L12 TiPt3 (space group Pm-3m); r2SCAN; average volume per atom: 15.1 Å³/atom [experiment: volume = 14.80 Å³/atom (diffraction)]
Sc2Hf2BiSb (space group I4mm); PET-OMat-S (machine-learned potential); average volume per atom: 23.5 Å³/atom
TiRb2Si3O9 (space group P63/m, hexagonal); r2SCAN; average volume per atom: 13.8 Å³/atom [experiment: volume = 13.65 Å³/atom (diffraction)]
Ti3Mo3Ga2 (space group Pmm2); r2SCAN; average volume per atom: 15.5 Å³/atom
Ag17Cu3 (space group P1, triclinic); r2SCAN; average volume per atom: 16.5 Å³/atom
BaSe2O (space group P-421m, tetragonal); MACE-MPA-0 (machine-learned potential); average volume per atom: 27.0 Å³/atom
Al2Zn2Ti2Hf (space group Cm, monoclinic), ordered Cm structure with 50% unlike-atom pairs; SevenNet-0 (machine-learned potential); average volume per atom: 16.5 Å³/atom
Be3Cd4S6Se (space group R3m, rhombohedral); PBEsol; average volume per atom: 20.4 Å³/atom